Simulation summary

With rev-vdW-DF2, we obtain for TaW6Co (P4/mmm) a net magnetization of 0.19 Bohr magnetons per atom.

With r2SCAN+rVV10, we obtain for Cs2PaBr2Cl4 (C2/m) a Br quadrupolar coupling constant CQ (absolute value) of 53.2 MHz, a highest zero-field quadrupole resonance frequency of the Br nuclei of 27.6 MHz, an electric field gradient (EFG) Vzz at chlorine nuclei of 2.65 ×10²¹ V/m², a ηQ(Cl) of 0.57, a Cl quadrupolar coupling constant CQ (absolute value) of 5.24 MHz and a highest zero-field quadrupole resonance frequency of the Cl nuclei of 2.76 MHz.

With r2SCAN meta-GGA, we obtain for YCo2GeP (I4mm) a bulk modulus B of 142 GPa.

With HSE06 hybrid DFT, we obtain for C9H13N5S2 (P-1) a theoretical Eg^dir of 3.91 eV and a theoretical band gap in the presence of spin-orbit coupling of 3.85 eV.

With revTPSS, we obtain for SnSiC (P-3m1) a DOS within ~0.2 eV of EF of 0.138 states/eV per atom.

With MACE-MPA-0 (machine-learned potential), we obtain for RbPtO6I (P312) a Voigt–Reuss–Hill shear modulus of 20.24 GPa, an isotropic Young's modulus in the Voigt–Reuss–Hill (VRH) scheme of 52.67 GPa, an elastic stiffness constant C11 of 118.2 GPa, an elastic stiffness constant C12 of 48.19 GPa, an elastic stiffness constant C13 of 25.52 GPa and an elastic stiffness constant C33 of 37.83 GPa.

With HSE06 hybrid DFT, we obtain for Ba3ZnO (Pm-3m) (remark: doubtful: it includes the strain energy of another functional's geometry) a ΔEf of -1.02 eV atom⁻¹.

Calculations on P213 RhSi(110) grown on P63mc CdS(11-20) with r2SCAN+rVV10 (remark: this method failed a lab check: work of separation) yield a work of separation W_sep of 0.988 J/m².

With r2SCAN + SOC, we obtain for Ca2NiMnO6 (P312) a nickel orbital moment m_orb for S ∥ c of 0.006 Bohr magnetons, a manganese orbital moment m_orb for S ∥ c of -0.010 Bohr magnetons and a Ni orbital magnetic moment (spin quantization axis along [1 −1 0]) of -0.003 Bohr magnetons.

Calculations on Ir3Co (Pm-3m) (on the lattice of Ir3Rh) with DFT-LDA (remark: without LO-TO splitting) yield an ω_max(Γ) of 172 cm^-1.

With r2SCAN meta-GGA, we obtain for Ti4AgBi (Cmmm) a shear modulus μ of 42.6 GPa, a Young's modulus E of 113 GPa, a Poisson's ratio ν of 0.32, a ρ of 7.60 g/cc, a bulk modulus of elasticity of 104 GPa and a universal anisotropy factor AU of 3.9.

With r2SCAN meta-GGA, we obtain for BaLaZn2Si2 (P-3m1) an electric field gradient (EFG) Vzz at barium nuclei of -7.85 ×10²¹ V/m², a ηQ(Ba) of 0.00, a Ba quadrupolar coupling constant CQ (absolute value) of 44.8 MHz, a highest zero-field quadrupole resonance frequency of the Ba nuclei of 22.4 MHz, an electric field gradient (EFG) Vzz at lanthanum nuclei of 2.08 ×10²¹ V/m² and a ηQ(La) of 0.00.

With r2SCAN+rVV10, we obtain for PbBi8Se (Imm2) a cell volume per atom of 34.2 Å^3/atom.

With MACE-MPA-0 (machine-learned potential), we obtain for Mn5Ir (Cmmm) a ΔEf of -0.13 eV atom⁻¹.

With HSE06 hybrid DFT, we obtain for I-42d CuInSe2(110) grown on P-4m2 InGaP2(112) [zincblende (110)], coincidence cell 2 (remark: not checked against measurements) a VBO (CuInSe2 − InGaP2) of 0.18 eV and a CBO (CuInSe2 − InGaP2) of -0.87 eV.

Calculations on TiSn3SSe7 (P3m1) (at 4 GPa) with PET-MAD-S 1.6+D3(BJ) (machine-learned potential) yield a cell volume per atom of 22.6 Å^3/atom.

With r2SCAN meta-GGA, we obtain for ScAgAl2 (P4/mmm) a ratio of absorption cross-section to particle volume for a small sphere suspended in water at wavelengths of 400 to 700 nm of 18 μm²/μm³ and a ratio of absorption cross-section to particle volume for a small sphere suspended in water at wavelengths of 700 to 1350 nm of 6.4 μm²/μm³.

Calculations on Ti3CN (R3m) with r2SCAN+rVV10 yield a ρ of 4.90 g/cc, an E_coh per atom of 6.76 eV atom⁻¹ and a density of states at the Fermi energy of 0.446 per eV per atom.

Calculations on Zr(CO3)(OH)2 (P21) with r2SCAN+rVV10 yield a ΔEf of -2.05 eV atom⁻¹.

With r2SCAN+rVV10 with HSE06 band edges, we obtain for Pmn21 Ag3AsS4(010) with a Pnma NiGe(101) overlayer (remark: this method failed a lab check: a barrier's change between two metals on one substrate) an n-type Schottky barrier height of 0.38 eV and a p-type Schottky barrier height of 1.21 eV.

Calculations on rocksalt calcium selenide (Fm-3m) (on the r2SCAN+rVV10 structure) with G0W0 from PBE yield a theoretical Eg^dir of 4.74 eV. As measured, it has a smallest direct gap of 4.9 eV (at an unstated temperature).

Calculations on MgIn2Te4 (I-4) with HSE06 + SOC yield an undoped a-axis Seebeck coefficient at 900 K of -439 μV K⁻¹.

With r2SCAN+U, we obtain for EuWF6 (C2/m) a lowest magnon propagation speed of 0.48 km/s.

With HSE06 + SOC, we obtain for holes in the valence band of double perovskite Ba2ZnUO6 a thermopower S with 1e+18 carriers/cm³ at 900 K of 795 μV K⁻¹, a thermopower S with 1e+19 carriers/cm³ at 900 K of 597 μV K⁻¹, a thermopower S with 1e+20 carriers/cm³ at 900 K of 398 μV K⁻¹ and a thermopower S with 1e+21 carriers/cm³ at 900 K of 202 μV K⁻¹.

With r2SCAN+rVV10, we obtain for C13H18BrNO (P21) a C 2p orbital occupancy per atom of 2.9, a mean energy of the filled carbon 2p states measured from the valence band edge of -4.68 eV, a H 1s orbital occupancy per atom of 0.7, a mean energy of the filled hydrogen 1s states measured from the valence band edge of -5.17 eV, an O 2p orbital occupancy per atom of 4.8 and a mean energy of the filled oxygen 2p states measured from the valence band edge of -3.19 eV.

With r2SCAN meta-GGA, we obtain for Mg2MnN2 (C2/m) (at 600 K) a phonon frequency below which 50% of the heat is carried of 86 cm^-1 and a phonon frequency below which 90% of the heat is carried of 281 cm^-1.

Calculations on Ca8AuSb5 (I-4) with r2SCAN+rVV10 yield a ΔE_hull of 22 meV atom⁻¹, an E_coh per atom of 3.70 eV atom⁻¹, a ρ of 4.52 g/cc and a DFT+SOC formation energy of -1.155 eV atom⁻¹.

Calculations on amorphous Si-Al-Zr-O (cation ratio Si:Al:Zr = 69:20:11) with r2SCAN+rVV10 (remark: a learned potential made the glass) yield a mass density of 2.63 g/cc.

Calculations on ScAlO3 (R-3) with r2SCAN + SOC yield a valence-band spin splitting of 0.00 meV, an α (VB spin splitting) of 0.00 eV Å, a conduction-band spin splitting of 0.00 meV and a CB spin-splitting coefficient α of 0.00 eV Å.

Calculations on Sc2SnS (R3m) with r2SCAN meta-GGA yield a shear modulus μ of 49.1 GPa, a Young's modulus E of 124 GPa, a Poisson's ratio ν of 0.26, a ρ of 4.82 g/cc, a bulk modulus of elasticity of 85.3 GPa and a universal anisotropy factor AU of 0.26.

With r2SCAN meta-GGA, we obtain for LaAgAsF (P4/nmm) a splitting of the top two valence bands of 0.00 eV.

With HSE06 hybrid DFT, we obtain for KScGeBr6 (P-31c) a theoretical energy gap of 3.83 eV.